Ca₂AgAl₇ (P4mm, no. 99) by r2SCAN -> mean interband ε″ (800–2500 nm) 30
V₆RhGa (Pm3̄, no. 200) by HSE06 -> density of electronic states g(E) within roughly 0.4 eV on either side of the Fermi level 0.681 states/eV per atom
K₃Li₂PdF₉ (P3̄m1, no. 164) by r2SCAN -> E_above_hull 19 meV/atom, E_coh 3.80 eV/atom, ρ 3.37 g/cm^3
calcium tungstate (I4₁/a, no. 88), antisite calcium on the tungsten sublattice (Ca_W) by r²SCAN with HSE06 band edges (remark: further charges may be stable) -> N_unpaired (q = +4) 0.00, N_unpaired (q = +2) 2, N_unpaired (q = +1) 1, N_unpaired (q = 0) 0.00, N_unpaired (q = -1) 1, N_unpaired (q = -2) 0.00
iron phosphate (Pc, no. 7) by r²SCAN+U shifted to the HSE06 gap -> 589 nm refractive index for polarization 41° off the c-axis 1.67, refractive index n at 45° from [100] (λ = 589 nm) 1.69, refractive index for 589 nm light polarised parallel to the b-axis 1.69 [measured: FePO4 (phase not stated): refractive index = 1.75 (at 589 nm, middle principal value)]
TaPt₃ deposited on c-BN(110) by r2SCAN -> interfacial energy γ 4.02 J/m²
Y₂CuP₂O (C2/m, no. 12) by r2SCAN -> bulk modulus 103 GPa
Ag6ZnF8 (R-3) by r2SCAN -> mean phonon frequency ⟨ω⟩ for Ag atoms 85 cm^-1, mean phonon frequency ⟨ω⟩ for Zn atoms 189 cm^-1, mean phonon frequency ⟨ω⟩ for F atoms 223 cm^-1
NbV2Mo (P4/mmm), neutral Mo vacancy, 32-atom cell, from the pure elements by r2SCAN -> defect formation enthalpy ΔHf 3.45 eV
La₈RhAl₂ (Immm, no. 71) by r2SCAN -> resistivity × MFP, worst axis 25.1 ×10⁻¹⁶ Ω m²
ScAg₃ (Pmmn, no. 59) by r2SCAN -> Sc 3d partial density of states at the Fermi level per eV per Sc atom 0.97, Ag 4d partial density of states at the Fermi level per eV per Ag atom 0.041
Zr3PtS6Se2 (P3m1), -1.5% biaxial strain in the (0001) plane by rev-vdW-DF2 -> total energy per atom referenced to zero strain 5.289 meV/atom, average in-plane stress (σxx + σyy)/2 (tensile > 0) -2.458 GPa
K₃PrBi₂Se₆ (C2/m, no. 12) by r²SCAN+rVV10 shifted to the HSE06 gap -> refractive index at 589 nm normal to the ab plane 2.78, refractive index for 589 nm light polarised parallel to the b-axis 3.16, na(589 nm) 3.16
Ba₃Pt₂In₃ (Cmcm, no. 63) by r2SCAN -> number of 5p electrons per barium atom in filled states 5.9, EF-referenced center of mass of the occupied Ba 5p partial DOS -13.95 eV, number of 5d electrons per platinum atom in filled states 9.2, EF-referenced center of mass of the occupied Pt 5d partial DOS -2.91 eV, number of 5s electrons per indium atom in filled states 1.5, EF-referenced center of mass of the occupied In 5s partial DOS -5.30 eV
Sr₂TaN₃ (C2/c, no. 15), phosphorus at the nitrogen position (P_N) (site 1 of 4), site fraction 1/12 by HSE06 -> calculated widest gap in the density of states around EF 3.013 eV, calculated E_gap (HOMO-LUMO) 3.013 eV
K₄InNp₃Se₈ (R3̄m, no. 166) by r²SCAN+rVV10 -> In-site Vzz -0.49 ×10²¹ V/m², asymmetry parameter of the electric field gradient at In 0.00, size of the In NMR quadrupolar coupling CQ 9.08 MHz, maximum indium nuclear quadrupole resonance (NQR) frequency 1.51 MHz
Y2MgNi4Ga3 (P-4m2) by r2SCAN -> ħω_p 4.44 eV, root-mean-square Fermi velocity 4.57 ×10⁵ m/s, ρλ 11.9 ×10⁻¹⁶ Ω m², lowest plasma frequency ωp 3.69 eV, ωp,max 4.77 eV, ρ × λ (best axis) 9.92 ×10⁻¹⁶ Ω m²
Na3In2Sb3 (Cmcm) by r²SCAN+rVV10 -> V/N 29.9 Å³/atom
NiZr4(PO4)6 (Pc) by HSE06 -> highest Ni on-site moment magnitude within atom-centered spheres 1.70 μB
Cu₄NiS₄ (I4̄2m, no. 121) by r2SCAN -> ⟨V_Bader⟩(Cu) 12.6 Å3, ⟨V_Bader⟩(Ni) 10.8 Å3, ⟨V_Bader⟩(S) 21.3 Å3
LuNi₂Be₃ (P6/mmm, no. 191) by r2SCAN -> ⟨V_Bader⟩(Lu) 14.1 Å3, ⟨V_Bader⟩(Ni) 22.3 Å3, ⟨V_Bader⟩(Be) 3.8 Å3
Ba2Pd2Se3S (Pm) by PBEsol -> transverse elastic wave velocity in the polycrystal 1.713 km s⁻¹, Debye temperature from elastic wave velocities 190.8 K
a-As–Se–S (20 at.% As, 40 at.% Se and 40 at.% S) by r²SCAN+rVV10 (remark: a learned potential made the glass) -> harmonic specific heat at 100 K 0.263 J g⁻¹ K⁻¹, harmonic specific heat at 150 K 0.321 J g⁻¹ K⁻¹, harmonic specific heat at 200 K 0.355 J g⁻¹ K⁻¹, harmonic specific heat at 250 K 0.375 J g⁻¹ K⁻¹, harmonic specific heat at room temperature 0.387 J g⁻¹ K⁻¹, harmonic specific heat at 400 K 0.400 J g⁻¹ K⁻¹
ZnBiI (Cmcm, no. 63), uniaxial [001] strain of -1.6% by rVV10 -> total energy per atom referenced to zero strain 0.952 meV/atom, longitudinal stress in uniaxial tension (+) or compression (−) -0.521 GPa
CaIrO3 (Cmcm) by revPBE+D3 (remark: in its own antiferromagnetic order) -> total magnetic moment per atom 0.00 μB/atom [measured: saturation moment per atom = 0.008 μB (polycrystal, 5 K, SQUID magnetometry)]
LiCoAlF₆ (P4₂nm, no. 102) by r²SCAN+U -> mean atoms-in-molecules (AIM) charge on Li 0.92 e, mean atoms-in-molecules (AIM) charge on Co 1.57 e, mean atoms-in-molecules (AIM) charge on Al 2.64 e, mean atoms-in-molecules (AIM) charge on F -0.86 e
Li₃Y₂AlS₆ (C2/m, no. 12) by HSE06 -> calculated lowest direct bandgap 3.25 eV, calculated Eg (with SOC) 2.83 eV
GdY₂Mg₃HgAl₂ (Amm2, no. 38), 155Gd Mössbauer spectrum by r2SCAN -> Gd Mössbauer isomer shift with respect to a source in SmPd₃ 0.40 mm/s, Gd Mössbauer quadrupole coupling constant e²qQ -4.45 mm/s, Gd-site Vzz -10.1 ×10²¹ V/m², asymmetry parameter of the electric field gradient at Gd 0.82
C₅H₈NO₈PSr₂ (P1̄, no. 2) by r²SCAN+SOC -> energy separation of the spin-split valence bands 0.00 meV, spin-splitting parameter α of the valence band 0.00 eV Å, spin-splitting energy ΔE (CB) 0.00 meV, spin-splitting coefficient αCB 0.00 eV Å
C10H14CuIS2 (C2/m) by r²SCAN+rVV10 -> shortest C–H distance 1.08 Å, first-neighbor distance r(C–C) 1.39 Å, shortest C–S distance 1.78 Å, shortest Cu–S distance 2.28 Å, shortest Cu–I distance 2.64 Å
BaZn₂Al₆ (P4/mmm, no. 123) by r2SCAN -> reflectivity for light of wavelength 450 nm 81 %, reflectivity for light of wavelength 550 nm 79 %, reflectivity for light of wavelength 633 nm 77 %, reflectivity for light of wavelength 650 nm 77 %
DyCu₄In (F4̄3m, no. 216), holes by r²SCAN+SOC (remark: The undoped crystal's own electrons and holes change the coefficient by 10 μV/K or more up to 10²¹ per cm³ at 300 K, up to 10²¹ at 600 K and up to 10²¹ at 900 K, and the second set's often at heavier doping and lower temperature too. Those values hang on the overlap, and on giving electrons and holes the same relaxation time. r2SCAN can close a real gap. In the DFT code and without spin-orbit coupling, HSE06 gives these bands no gap) -> max. power factor/τ (T = 300 K) 15 ×10¹⁰ W/(m K² s), max. power factor/τ (T = 600 K) 62 ×10¹⁰ W/(m K² s), max. power factor/τ (T = 900 K) 95 ×10¹⁰ W/(m K² s)